First-principles data

| crystal | space group | case | theory | mean atomic volume [Å^3/atom] | measured |
|---|---|---|---|---|---|
| Ge2 Mg2 Th1 | P-3m1 | - | r²SCAN+rVV10 | 24 | - |
| rock-salt ZrB | Fm-3m | - | DFT (r2SCAN) | 15 | - |
| Ag3Au2Cd | P-62m | - | DFT (r2SCAN) | 18 | - |
| Cd1 S3 Zn2 | I-4m2 | - | PET-OMAD-S (machine-learned potential) | 21 | - |
| Cu3Pt | Pm-3m | - | PET-OMAD-S (machine-learned potential) | 12 | - |
| germanium(IV) oxide | Fm-3m | 6 GPa | DFT (LDA) | 9 | GeO2 (P42/mnm) at ambient pressure: volume = 9.26 Å³/atom (diffraction) |
| HgSbO3 | P-31m | - | r²SCAN+rVV10 | 18 | - |
| ordered Al0.5Ga0.5F3 | R-3 | - | PBEsol+D3(BJ) | 11 | - |
| scheelite-type strontium molybdate(VI) | I41/a | - | DFT-PBEsol | 14 | volume = 14.64 Å³/atom (298 K, diffraction) |
| Ac3 Na3 S4 Se2 | P-3m1 | - | DFT (r2SCAN) | 28 | - |
| Ag1 Ge1 La1 S4 | Ama2 | - | DFT (r2SCAN) | 23 | - |
| As1 Pd1 Sb1 | P213 | - | r²SCAN+rVV10 | 20 | - |
| AlOF | Pmn21 | - | r²SCAN+D4 | 9 | - |
| Al2 In2 Li5 | P-3m1 | - | DFT (r2SCAN) | 17 | - |
| As1 O5 Ta1 | P21/c | - | DFT (r2SCAN) | 15 | - |
| Mg2 N2 Zn1 | Cc | - | hybrid DFT (HSE06) | 12 | - |